Sc6BiAs2P3 in C2/m by r2SCAN -> energy above hull 41 meV/atom, cohesive energy 5.01 eV/atom, states at Fermi level 0.14 per eV per atom, unenhanced Sommerfeld coefficient 4.1 mJ/(mol K²), density 4.84 g/cm³, formation energy with spin-orbit coupling -1.479 eV/atom
In6SnBi in P4/mmm by r2SCAN -> cohesive energy 2.44 eV/atom, states at Fermi level 0.47 per eV per atom, unenhanced Sommerfeld coefficient 8.80 mJ/(mol K²), density 7.67 g/cm³, formation energy with spin-orbit coupling 0.056 eV/atom
ordered Mg0.8Zn0.2O in C2/m, no. 12 by harmonic phonons in HSE06 (as a correction to r²SCAN's) -> vibrational entropy at 298 K by HSE06 30.8 J/(mol K), harmonic heat capacity at 298 K by HSE06 37.8 J/(mol K), ratio of the lowest phonon gap's upper edge to its lower (1 if there is no gap) by HSE06 1, highest phonon at Γ without the LO shift by HSE06 602 cm⁻¹, most imaginary phonon (negative, or 0 if there is none) by HSE06 0 cm⁻¹, lowest optical phonon at Γ (negative if imaginary) by HSE06 151 cm⁻¹
MgVCu4Al2 in P4/mmm by r2SCAN -> energy above hull 85 meV/atom, cohesive energy 3.80 eV/atom, states at Fermi level 0.30 per eV per atom, unenhanced Sommerfeld coefficient 5.60 mJ/(mol K²), density 5.96 g/cm³
RhNi3Y2P4 in P-4m2, no. 115 by r2SCAN -> energy above hull 56 meV/atom, cohesive energy 5.20 eV/atom, states at Fermi level 0.37 per eV per atom, unenhanced Sommerfeld coefficient 8.7 mJ/(mol K²), density 6.60 g/cm³
Ni4Sc3P4 in Immm, no. 71 by r2SCAN -> energy above hull 8 meV/atom, cohesive energy 5.19 eV/atom, states at Fermi level 0.29 per eV per atom, unenhanced Sommerfeld coefficient 7.6 mJ/(mol K²), density 5.59 g/cm³
VTi5C6 in C2/m, no. 12 by r²SCAN+DMFT at 600 K with a fixed double counting -> magnetic ions' share of the states at the poorer edge of the gap by DMFT, taken as 0 if there is no gap or a wide band sets it 0.00 %, electronic heat capacity coefficient by DMFT 6.8 mJ/(mol K²)
Fe3As in Pm-3n, no. 223 by PBEsol+DMFT -> electronic heat capacity coefficient γ 114.88 mJ/(mol K²)
NaGe2N3 in Cmc21, no. 36 by r2SCAN -> isochoric heat capacity (50 K) 10.8 J/(mol K), isochoric heat capacity (100 K) 41.4 J/(mol K), isochoric heat capacity (200 K) 82.8 J/(mol K), isochoric heat capacity (298 K) 106.2 J/(mol K), isochoric heat capacity (600 K) 134.4 J/(mol K), isochoric heat capacity (1000 K) 144.0 J/(mol K)
Tl2Pt3 in P63/mmc, no. 194 by r2SCAN -> energy above hull 0.0 meV/atom, cohesive energy 4.40 eV/atom, states at Fermi level 0.10 per eV per atom, unenhanced Sommerfeld coefficient 1.20 mJ/(mol K²), density 16.8 g/cm³, formation energy with spin-orbit coupling -0.119 eV/atom; vs experimental value: Sommerfeld coefficient = 0.52 mJ/(mol K²) (from the low-temperature heat capacity, on a single crystal)
RbAg2CuTe2 in C2/m by harmonic phonons in HSE06 (as a correction to r²SCAN's) -> ratio of the lowest phonon gap's upper edge to its lower (1 if there is no gap) by HSE06 1, zero-point energy by HSE06 15.4 meV per atom, vibrational entropy at 298 K by HSE06 306.6 J/(mol K), harmonic heat capacity at 298 K by HSE06 147.0 J/(mol K)
CuFe2V in I-4m2, no. 119 by PBEsol+DMFT -> electronic heat capacity coefficient γ 83.28 mJ/(mol K²)
RuWNb2O8 in Cmmm, no. 65 by PBEsol+DMFT -> electronic heat capacity coefficient γ 14.74 mJ/(mol K²)
AlRu4Ti3 in I4/mmm, no. 139 by r2SCAN -> energy above hull 0.0 meV/atom, cohesive energy 6.22 eV/atom, states at Fermi level 0.33 per eV per atom, unenhanced Sommerfeld coefficient 6.24 mJ/(mol K²), density 8.45 g/cm³
Co2Pt3Ni3 in Cm by PBEsol+DMFT -> electronic heat capacity coefficient γ 136.08 mJ/(mol K²)
Al3Co4Ti in I4/mmm, no. 139, at 6 GPa by PBEsol+DMFT -> electronic heat capacity coefficient γ 24.480 mJ/(mol K²)
InKS2 in R3m, no. 160 by PET-OMAD-S (machine-learned potential) -> lowest optical phonon at the zone centre (negative if imaginary) 91.38 cm⁻¹, mean linear thermal expansion coefficient at 300 K 15.49 10⁻⁶/K, thermal expansion coefficient across the c axis at 300 K 17.53 10⁻⁶/K, thermal expansion coefficient along the c axis at 300 K 11.39 10⁻⁶/K, mean Grüneisen parameter at 300 K 1.288, heat capacity at constant pressure at 300 K 95.68 J/(mol K)
Ag2BaGeTe3Se in P1, no. 1 by r²SCAN+rVV10 -> vibrational entropy (50 K) 96.8 J/(mol K), vibrational entropy (100 K) 192.8 J/(mol K), vibrational entropy (200 K) 316.0 J/(mol K), vibrational entropy (298 K) 392.0 J/(mol K), vibrational entropy (600 K) 529.6 J/(mol K), vibrational entropy (1000 K) 631.2 J/(mol K)
La in P6/mmm, no. 191 by r2SCAN -> energy above hull 12 meV/atom, cohesive energy 3.92 eV/atom, states at Fermi level 1.40 per eV per atom, unenhanced Sommerfeld coefficient 3.30 mJ/(mol K²), density 6.19 g/cm³; vs experimental value: La (P63/mmc): cohesive energy = 103 kcal/mol, Sommerfeld coefficient = 10 mJ/(mol K²) (low temperature); La (α, double hcp, P63/mmc): density = 6.146 g/cm³
NiTlNaF6 in P-31c, no. 163 by r²SCAN+U -> isochoric heat capacity (50 K) 44.1 J/(mol K), isochoric heat capacity (100 K) 100.8 J/(mol K), isochoric heat capacity (200 K) 169.2 J/(mol K), isochoric heat capacity (298 K) 195.3 J/(mol K), isochoric heat capacity (600 K) 216.9 J/(mol K), isochoric heat capacity (1000 K) 221.4 J/(mol K)
Ga3AuCa2 in Fmmm, no. 69 by r2SCAN -> energy above hull 26 meV/atom, cohesive energy 3.35 eV/atom, states at Fermi level 0.41 per eV per atom, unenhanced Sommerfeld coefficient 5.82 mJ/(mol K²), density 6.23 g/cm³, formation energy with spin-orbit coupling -0.672 eV/atom
Cd4Mg2Sr in I4/mmm, no. 139 by r2SCAN -> energy above hull 0.0 meV/atom, cohesive energy 1.62 eV/atom, states at Fermi level 0.27 per eV per atom, unenhanced Sommerfeld coefficient 4.41 mJ/(mol K²), density 5.82 g/cm³
VCo10B3 in Fm-3m by r2SCAN -> energy above hull 73 meV/atom, cohesive energy 5.18 eV/atom, states at Fermi level 0.46 per eV per atom, unenhanced Sommerfeld coefficient 15.3 mJ/(mol K²), density 8.15 g/cm³
Rh6HfAs4 in P-6m2, no. 187 by r2SCAN -> energy above hull 79 meV/atom, cohesive energy 5.19 eV/atom, states at Fermi level 0.49 per eV per atom, unenhanced Sommerfeld coefficient 12.5 mJ/(mol K²), density 10.83 g/cm³, formation energy with spin-orbit coupling -0.596 eV/atom
B33 PtHf by r2SCAN -> isochoric heat capacity (50 K) 22.8 J/(mol K), isochoric heat capacity (100 K) 39.8 J/(mol K), isochoric heat capacity (200 K) 47.0 J/(mol K), isochoric heat capacity (298 K) 48.6 J/(mol K), isochoric heat capacity (600 K) 49.6 J/(mol K), isochoric heat capacity (1000 K) 49.8 J/(mol K)
Ru2YGeSi in I4mm, no. 107 by r2SCAN -> energy above hull 0.0 meV/atom, cohesive energy 5.90 eV/atom, states at Fermi level 0.42 per eV per atom, unenhanced Sommerfeld coefficient 5.00 mJ/(mol K²), density 7.62 g/cm³
Al3AuSc4 in P4/mmm, no. 123 by r2SCAN -> energy above hull 30 meV/atom, cohesive energy 4.35 eV/atom, states at Fermi level 0.56 per eV per atom, unenhanced Sommerfeld coefficient 10.56 mJ/(mol K²), density 4.92 g/cm³, formation energy with spin-orbit coupling -0.566 eV/atom
ZnCuPt2Sc4 in R-3m, no. 166 by r2SCAN -> energy above hull 2 meV/atom, cohesive energy 4.97 eV/atom, states at Fermi level 0.55 per eV per atom, unenhanced Sommerfeld coefficient 10.40 mJ/(mol K²), density 8.23 g/cm³, formation energy with spin-orbit coupling -0.861 eV/atom
ordered Hf0.5Ti0.5Fe4Zn in P-4m2, no. 115, 1:1 superlattice by PBEsol+DMFT -> electronic heat capacity coefficient γ 71.94 mJ/(mol K²)
AlScBa2S5 in Cmc21, no. 36 by r²SCAN+rVV10 -> vibrational entropy (50 K) 28.8 J/(mol K), vibrational entropy (100 K) 88.2 J/(mol K), vibrational entropy (200 K) 196.2 J/(mol K), vibrational entropy (298 K) 273.6 J/(mol K), vibrational entropy (600 K) 423.0 J/(mol K), vibrational entropy (1000 K) 535.5 J/(mol K)
LuMn4P2 in P42/mnm by r2SCAN -> energy above hull 39 meV/atom, cohesive energy 4.15 eV/atom, states at Fermi level 0.55 per eV per atom, unenhanced Sommerfeld coefficient 9.03 mJ/(mol K²), density 7.74 g/cm³
Os in P63/mmc, no. 194 by PBEsol with spin–orbit coupling -> superconducting gap 0.064 meV, London penetration depth 29 nm, coherence length 1800 nm, Sommerfeld coefficient with phonon enhancement 2.0 mJ/(K² mol of formula units), states of both spins at Fermi level 0.60 per eV per atom, plasma energy 8.1 eV; vs experimental value: Sommerfeld coefficient = 2.35 mJ/(mol K²) (hcp)